Br8Fe2Fr in C2/m was studied in r²SCAN+U+rVV10, where its V/N equals 35.9 Å3/atom.
OZn in P63mc was studied in HSE06 hybrid DFT, where its V/N equals 11.9 Å3/atom.
Within r2SCAN meta-GGA, Ca3NiMnO6 in R-3c (remark: not the ground state) is found to have a V/N of 11.5 Å3/atom.
Mg2HgC3N6 in C2/m was studied in PET-OMAD-S (machine-learned potential), where its V/N equals 11.7 Å3/atom.
Sr2AgCuF8 in P-1 was studied in r2SCAN meta-GGA, where its V/N equals 15.1 Å3/atom.
Within r2SCAN meta-GGA, GeTi5 in Cmcm is found to have a V/N of 16.9 Å3/atom.
O2Sb in Pna21 was studied in DFT (PBEsol), where its V/N equals 13.0 Å3/atom. In experiments on it, the volume is 12.81 Å³/atom (diffraction).
Within r²SCAN+D3(BJ)-ATM, TiPtAl2 in Fm-3m is found to have a V/N of 14.8 Å3/atom.
Within r2SCAN meta-GGA, theta-CuGa2 is found to have a V/N of 15.2 Å3/atom. Experiment gives CuGa2 (P4/mmm) a volume of 15.59 Å³/atom (diffraction).
Within MACE-MPA-0 (machine-learned potential), Ge4HfV6Zr in Amm2 (biaxial ε∥ = +2.4%, (001) plane) is found to have a V/N of 16.0 Å3/atom.
BaAlBSnO6 in R3 was studied in DFT (PBEsol), where its V/N equals 13.8 Å3/atom.
Within optB86b-vdW, CdPdPt4Sb in P4/mmm is found to have a V/N of 17.5 Å3/atom.
AsFeSb in P21/c was studied in r2SCAN meta-GGA, where its V/N equals 18.4 Å3/atom.
TiPdZnAl in F-43m was studied in PET-OMAD-S (machine-learned potential), where its V/N equals 14.6 Å3/atom.
Within vdW-DF-cx, CSbTi6 in R-3 is found to have a V/N of 16.0 Å3/atom.
Within SOGGA, AgCuN2 in C2/m is found to have a V/N of 10.9 Å3/atom.
Within PET-OMat-S (machine-learned potential), Br6CaRbSb in P-31c is found to have a V/N of 41.2 Å3/atom.
orthorhombic LaO3Sc (-1.2% [010] uniaxial strain) was studied in PET-MAD-S 1.6 (machine-learned potential), where its V/N equals 13.2 Å3/atom. Experimentally, unstrained LaO3Sc (Pnma) has a volume of 13.31 Å³/atom (diffraction).
Ba3O2Se in P-3m1 was studied in r2SCAN meta-GGA, where its V/N equals 25.6 Å3/atom.
Within rVV10, MoPtSe2Te2 in P-3m1 is found to have a V/N of 24.5 Å3/atom.
Within r2SCAN meta-GGA, Ag4Ba7Pd in Cm is found to have a V/N of 42.2 Å3/atom.
Within DFT (PBEsol), C3HfTaV in P-3m1 is found to have a V/N of 10.6 Å3/atom.
Au4Ga3PdSr2 in P-4m2 was studied in r2SCAN meta-GGA, where its V/N equals 21.4 Å3/atom.
Within r²SCAN+rVV10, InSb2S4I in C2/m is found to have a V/N of 25.5 Å3/atom.
AuCuPt4 in P4/mmm was studied in r2SCAN meta-GGA, where its V/N equals 15.0 Å3/atom.
AsIn6P4Sb in Cm (biaxial ε∥ = +3%, (010) plane) was studied in GFN1-xTB (tight binding), where its V/N equals 28.8 Å3/atom.
Within r²SCAN+rVV10, C13H10N2O4 in P-1 is found to have a V/N of 9.3 Å3/atom.
AlGa2In2Sb5 in C222 was studied in DFT (PBEsol) (remark: doubtful: it relaxed to a cell whose proportions differ from the given one's by over 8%), where its V/N equals 31.0 Å3/atom.
GeRh3Y2 in R-3m was studied in PET-OMat-S (machine-learned potential), where its V/N equals 18.0 Å3/atom.
Within r²SCAN+rVV10, Ag4Se2Te3 in C2/m is found to have a V/N of 26.6 Å3/atom.
Within r2SCAN meta-GGA, Co2Er2Sn in Cmmm is found to have a V/N of 20.1 Å3/atom.
Within revTPSS, 1T-PtS2 in P-3m1 (remark: it relaxed far from the starting structure) is found to have a V/N of 25.2 Å3/atom. In the lab, it shows a volume of 18.26 Å³/atom (diffraction).